YNiMnZn (space group R3m); PBEsol; lowest optical phonon at the zone centre (negative if imaginary) 92.54 cm⁻¹
BaFe2F7 (space group P21/c); HSE06; computed band gap 1.53 eV
Co4NiPd (11-20) surface (space group P3m1, No. 156), d_slab = 6.3 Å; PBEsol; work function 4.64 eV
Au3CsK2Sb2 (space group R-3m, No. 166); PET-OMat-S (machine-learned potential) (remark: without LO-TO splitting); highest zone-center phonon frequency 181 cm-1
Hg3Yb (space group P6_3/mmc, No. 194); r2SCAN; formation energy -0.44 eV/atom
TaNbMo2 (space group P4/mmm); r2SCAN; electrons per atom (filled shells, Ta 5d) 3.9; band centre from the Fermi level (filled shells, Ta 5d) -2.11 eV; electrons per atom (filled shells, Nb 4d) 4.2; band centre from the Fermi level (filled shells, Nb 4d) -2.05 eV; electrons per atom (filled shells, Mo 4d) 5.3; band centre from the Fermi level (filled shells, Mo 4d) -1.99 eV
AlY5Zn4 (space group P4/mmm, No. 123); r2SCAN; electrons per atom (filled shells, Y 4d) 2.4; band centre from the Fermi level (filled shells, Y 4d) -1.77 eV; electrons per atom (filled shells, Zn 3d) 9.9; band centre from the Fermi level (filled shells, Zn 3d) -7.20 eV; electrons per atom (filled shells, Al 3p) 2.4; band centre from the Fermi level (filled shells, Al 3p) -1.95 eV
Ba2MoO8W (space group P2/c, No. 13), (2,2) superlattice; SevenNet-l3i5 (machine-learned potential); volume 17.6 Å³/atom
Sb5Sc8Sn (space group I-4, No. 82); r2SCAN; bulk modulus 76 GPa
LaO4P (space group Cmcm, No. 63); r2SCAN; shear modulus 38.5 GPa; Young's modulus 103 GPa; Poisson ratio 0.34; density 4.62 g/cm³; hydrostatic bulk modulus 103 GPa; universal anisotropy index 3.5; vs experimental value: LaO4P (P21/c): Young's modulus = 151 GPa (polycrystal), bulk modulus = 125 GPa (single crystal, high-pressure single-crystal X-ray diffraction); LaO4P (monazite, P21/c): shear modulus = 52 GPa, Poisson's ratio = 0.28, density = 5.08 g/cm³ (calculated from cell)
Cd2GeP4Sn (space group I-4, No. 82); r2SCAN; bulk over shear modulus 1.99; longitudinal sound speed 4.97 km/s; transverse sound speed 2.73 km/s; mean sound speed 3.04 km/s; Debye temperature 314 K; minimum lattice thermal conductivity 0.70 W/(m K)
Al6Re (space group Cmcm, No. 63); r2SCAN; resistivity times mean free path along worst axis 49.1 ×10⁻¹⁶ Ω m²